Benchmark for hexagonal NbSi2

C44
- calculated, DFT-r2SCAN: 144 GPa
- calculated, DFT-PBE: 133.1 GPa
- calculated, MACE-MPA-0 (machine-learned potential): 128.8 GPa
- calculated, PET-MAD-S 1.6 (machine-learned potential): 146 GPa
- calculated, DFT-PBEsol: 138.2 GPa
- experiment: 145.3 GPa (single crystal, resonant ultrasound spectroscopy)

Resistivity at 300 K
- calculated, DFT-r2SCAN: 30.87 μΩ cm
- experiment: 50 μΩ cm

Density
- calculated, DFT-r2SCAN: 5.67 g/cm³
- calculated, r2SCAN+rVV10: 5.69 g/cm³
- calculated, DFT-PBE: 5.601 g/cm³
- calculated, OFR2: 5.69 g/cm³
- calculated, DFT (LDA): 5.803 g/cm³
- calculated, DFT-PBEsol: 5.74 g/cm³
- experiment: 5.7 g/cm³ (hexagonal, 298 K)

Superconducting temperature
- calculated, anisotropic Eliashberg theory in PBEsol: 0.2 K
- calculated, DFT-r2SCAN: 0.22 K
- calculated, anisotropic Eliashberg theory in r2SCAN: 0.2 K
- calculated, isotropic Eliashberg theory in r2SCAN: 0.2 K
- calculated, r2SCAN, by McMillan's formula: 0.25 K
- calculated, r2SCAN, by Allen and Dynes formula: 0.25 K
- calculated, isotropic Eliashberg theory in PBEsol: 0.2 K
- experiment: 0.13 K

Shear modulus
- calculated, r2SCAN+rVV10: 154 GPa
- calculated, DFT (LDA): 153 GPa
- calculated, DFT-PBE: 141.3 GPa
- calculated, DFT-PBEsol: 149 GPa
- calculated, DFT-r2SCAN: 152 GPa
- calculated, MACE-MPA-0 (machine-learned potential): 135 GPa
- calculated, PET-OMat-S (machine-learned potential): 122.9 GPa
- calculated, PET-MAD-S 1.6 (machine-learned potential): 146.5 GPa
- experiment: 153.2 GPa (single crystal, resonant ultrasound spectroscopy)

Heat capacity at 300 K
- calculated, a learned potential, quasi-harmonic to first order, at constant pressure, without any electrons' part, on a structure that the potential relaxed and DFT didn't: 65.4 J/(K mol NbSi2)
- calculated, PBEsol, quasi-harmonic to first order, at constant pressure: 66.3 J/(K mol NbSi2)
- calculated, r2SCAN, quasi-harmonic to first order, at constant pressure, with the electrons' part, if any: 66 J/(K mol NbSi2)
- calculated, DFT-r2SCAN: 66 J/(K mol NbSi2)
- experiment: 64.6 J/(mol K) (heat capacity, 298.15 K)